monoclinic SrSiN2 (P2_1/c, #14) | PBEsol ΔSCF, scaled to measurement | lowest Ce³⁺ 4f–5d absorption energy 3.16 eV | Ce³⁺ 5d → 4f emission band position 2.59 eV